When Pb5Al3F19 (I4cm) is calculated with r2SCAN meta-GGA, the bulk modulus is 42 GPa.
When ZnAgAu2 (C2/m) is calculated with DFT (PBEsol), the bulk modulus is 142 GPa.
When ThBaCl6 (P-6) is calculated with r²SCAN+rVV10, the bulk modulus is 28 GPa.
When Fe2Sn(PO4)3 (R-3c) is calculated with r²SCAN+U, the bulk modulus is 134 GPa.
When CrB-type RhTh is calculated with r2SCAN meta-GGA, the bulk modulus is 119 GPa.
We ran r²SCAN0 on Ga5Gd3O12 (Ia-3d) and found that its bulk modulus is 185 GPa. Experiment gives Ga5Gd3O12 (Ia-3d) a bulk modulus of 169 GPa (X-ray diffraction in a diamond-anvil cell to 10.2 GPa).
When cubic perovskite BiKO3 is calculated with r2SCAN meta-GGA, the bulk modulus is 107 GPa.
When ScTeSe (Cmcm) is calculated with r²SCAN+rVV10, the bulk modulus is 49 GPa.
We ran MACE-MPA-0 (machine-learned potential) on Ni2AuAgIn2 (Amm2) and found that its bulk modulus is 84 GPa.
When WRbSbO6 (Ima2) is calculated with r2SCAN meta-GGA, the bulk modulus is 109 GPa.
When FeB-type TiSi (Pnma) is calculated with r2SCAN meta-GGA, the bulk modulus is 155 GPa.
We ran MS2, Reuss's bound, as under hydrostatic pressure on VInO4 (Cmcm) and found that its bulk modulus is 77 GPa. In experiments on it, the bulk modulus is 69 GPa (CrVO4-type).
We ran r2SCAN meta-GGA on Mg2ZnP2 (P3m1) and found that its bulk modulus is 71 GPa.
We ran r2SCAN meta-GGA on YRuRhB2 (I-4m2) and found that its bulk modulus is 128 GPa.
When CsSbAsS4 (P-1) is calculated with r²SCAN+rVV10, the bulk modulus is 19 GPa.
We ran r2SCAN meta-GGA on Ga3PdZr2 (Cm) and found that its bulk modulus is 132 GPa.
We ran r2SCAN meta-GGA on TiScN2 (I41/amd) and found that its bulk modulus is 252 GPa.
When C9H15N3O (P-1) is calculated with r²SCAN+rVV10, the bulk modulus is 13 GPa.
We ran r2SCAN meta-GGA on La4Ni2Zn3 (P2/m) and found that its bulk modulus is 51 GPa.
We ran PET-MAD-S 1.6 (machine-learned potential) on Sn3RuY3Ge2 (P-62m) and found that its bulk modulus is 79 GPa.
We ran SevenNet-0 (machine-learned potential) on Ca3SiO5 (I4/mcm) and found that its bulk modulus is 95 GPa.
When Pt2Pd2W (C2/m) is calculated with r2SCAN meta-GGA, the bulk modulus is 263 GPa.
We ran r²SCAN+rVV10 on C6H8N2O6 (P-1) and found that its bulk modulus is 21 GPa.
We ran DFT (PBEsol) on ZnAl5V2 (Cmmm) and found that its bulk modulus is 128 GPa.